Calculated properties

a-Zr70B18Si12 was studied in r2SCAN (remark: a learned potential made the glass), where its mass density equals 6.031 g/cm^3, its ⟨CN⟩ equals 11.54, its average bond length equals 2.989 Å and its ΔE_form equals -0.311 eV/atom.

Sc4AsS2 in Cmcm was studied in r2SCAN, where its shear modulus G equals 50 GPa and its Young modulus equals 129 GPa.

Within r2SCAN, Sc2CoSn2 in I41/amd is found to have a R(450 nm) of 50 %, a R(550 nm) of 50 %, a R(633 nm) of 50 % and a R(650 nm) of 50 %.

Within PBEsol, Al6PAs3Sb2 in P3m1 is found to have a lowest optical phonon frequency at Γ (imaginary shown as negative) of 35.77 cm^-1, a direction-averaged lattice contribution to the thermal conductivity at room temperature of 24.14 W m-1 K-1, a κL (⊥ c, 300 K) of 29.14 W m-1 K-1 and an isotropic average of the lattice thermal conductivity tensor at room temperature in the absence of isotopic disorder of 24.38 W m-1 K-1.

Within PBEsol, Li2PbSe3 in Imm2 is found to have an average electron effective mass of 0.27 m_0.

Within HSE06, BaAg2SiO3Se in Cmm2 (+2% biaxial strain in the (100) plane, other dimensions held) is found to have a computed smallest direct gap of 1.519 eV, a mh* (harmonic average over directions) of 1.105 m_0, an E_strained − E_unstrained of 4.684 meV atom⁻¹ and a mean in-plane normal stress in the tension-positive convention of 1.923 GPa.

Within r2SCAN, La2NiSn in Pnma is found to have a 5d-projected local density of states at the Fermi level per eV per lanthanum atom of 0.55, a 4f-projected local density of states at the Fermi level per eV per lanthanum atom of 0.057, a 3d-projected local density of states at the Fermi level per eV per nickel atom of 0.24, a 5s-projected local density of states at the Fermi level per eV per tin atom of 0.011 and a 5p-projected local density of states at the Fermi level per eV per tin atom of 0.24.

Zr3Ni2IrZn3 in P-62m was studied in r2SCAN, where its R(450 nm) equals 54 %, its R(550 nm) equals 53 %, its R(633 nm) equals 46 % and its R(650 nm) equals 45 %.

Within r2SCAN, Ag3Sc3TiSe8 in R-3m is found to have a K0 of 59 GPa.

Rb2LiIrH6 in P-3m1 was studied in r2SCAN, where its convex hull distance ΔE_hull equals 0.0 meV atom⁻¹, its cohesion energy equals 2.94 eV/atom, its ρ equals 4.11 g/cm^3 and its formation enthalpy with spin-orbit coupling equals -0.522 eV/atom.

Within r2SCAN, YAgSi2 in Cmcm is found to have a Drude plasma energy ħΩ_p of 3.77 eV, an rms Fermi velocity ⟨v_F²⟩^(1/2) of 6.83 ×10⁵ m/s, a bulk resistivity × electron mean free path of 24.7 ×10⁻¹⁶ Ω m², a minimum unscreened plasma frequency of 3.57 eV, a Drude plasma energy (maximum over directions) of 4.09 eV and a resistivity × MFP along the best axis of 22.8 ×10⁻¹⁶ Ω m².

Sr_Ag in KAgO in I4/mmm (optimal growth conditions for forming the defect) was studied in r2SCAN with HSE06 band edges (remark: further charges may be stable), where its midgap formation energy equals 2.19 eV.

Within r2SCAN+U, Nd2Co(SO4)2(TeO3)2 in P-1 is found to have a θCW without 4f moments of -3.2 K.

WGe2 in P6222 was studied in LDA, where its formation energy from the elements equals 0.0 eV/atom.

Na3ScMo2O6 in C2/m was studied in HSE06, where its computed band gap equals 3.6 eV.

Mg3CdBr8 in R-3m was studied in r2SCAN+rVV10 shifted to the HSE06 gap, where its no(589 nm) equals 1.92 and its refractive index n in the crystallographic c direction at λ = 589 nm equals 1.88.

Within r2SCAN+rVV10, Th3Sb4 in I-43d is found to have an electric field gradient Vzz at Th of 1.94 ×10²¹ V/m², an EFG asymmetry parameter η at the Th site of 0.00, a size of the Th NMR quadrupolar coupling CQ of 146 MHz, a Th NQR frequency ν_NQR (highest line) of 43.7 MHz, an electric field gradient Vzz at Sb of -3.06 ×10²¹ V/m² and an EFG asymmetry parameter η at the Sb site of 0.00.

Within r2SCAN, amorphous Ta60Si20N20 (remark: a learned potential made the glass; some cells are partly ordered; this method failed its lab check) is found to have a thermal conductivity (electron + phonon) at 600 K of 7.30 W m-1 K-1.

Pb2CoTeO6 in P-1 was studied in r2SCAN+U, where its K0 equals 138 GPa.

Within r2SCAN, SrRhPd2B in P4/mmm (remark: metallic, and in good metals electrons carry most of the heat) is found to have a B/G of 3.27, a longitudinal acoustic velocity of 4.66 km s⁻¹, a transverse wave speed cT of 2.17 km s⁻¹, an average sound speed v_avg of 2.45 km s⁻¹, a ΘD of 289 K and a minimum lattice thermal conductivity κ_min of 0.79 W m-1 K-1.

Cd3Hg2ZnS6 in P3m1 was studied in PBEsol, where its Hill-averaged shear modulus GH equals 17.89 GPa, its VRH Young's modulus equals 49.02 GPa, its elastic stiffness constant C11 equals 84.81 GPa and its elastic stiffness constant C12 equals 51.53 GPa.

Hf8Co3Pd in C222 was studied in r2SCAN, where its Bader partial charge averaged over Hf sites equals 0.93 e, its Bader partial charge averaged over Co sites equals -1.81 e and its Bader partial charge averaged over Pd sites equals -2.00 e.

Within r2SCAN with spin–orbit coupling, CuAuGa2Se4 in I-4 is found to have a r²SCAN bandgap including SOC of 0.13 eV.

Y2Pd4InGa3 in P-4m2 was studied in r2SCAN, where its cell volume per atom equals 19 Å³ per atom.

CaAu8In2 in C2/m was studied in r2SCAN, where its average interband dielectric loss factor ε″ over the 800–2500 nm band equals 61.

Within r2SCAN, the (100) surface of AuO in C2/c (ending in half a plane of Au over O) is found to have a vacuum work function of 5.4 eV.

Within r2SCAN, of the electrons alone, at long wavelengths, SrB2O4 in C2 is found to have a linear birefringence of 0.145 and an optical refractive index of 1.627. Measurements on SrB2O4 (Pbcn) find a refractive index of 1.65 (powder, at 589 nm, middle principal value, grain immersion).

Within r2SCAN, Sr8LaHf3V6O27 in P-31m is found to have a ρ of 6.39 g/cm^3, an energy above the convex hull of competing phases of 30 meV atom⁻¹, a cohesion energy of 6.40 eV/atom and a DOS(EF) of 0.19 per eV per atom.

HgBeSe2 in I-42d was studied in r2SCAN, where its B/G equals 2.16, its longitudinal acoustic velocity equals 3.88 km s⁻¹, its transverse wave speed cT equals 2.08 km s⁻¹, its average sound speed v_avg equals 2.32 km s⁻¹, its ΘD equals 245 K and its minimum lattice thermal conductivity κ_min equals 0.56 W m-1 K-1.

Within r2SCAN, Sc6CP2 in P21/c is found to have a Bader partial charge averaged over Sc sites of 1.17 e, a Bader partial charge averaged over C sites of -2.38 e and a Bader partial charge averaged over P sites of -2.32 e.

Within PBEsol, Au2Cu3In in P-62m is found to have a lowest optical phonon frequency at Γ (imaginary shown as negative) of 78.69 cm^-1.

Within HSE06, LuCo in R-3m is found to have a largest local magnetic moment (spin contribution) of 1.967 μ_B.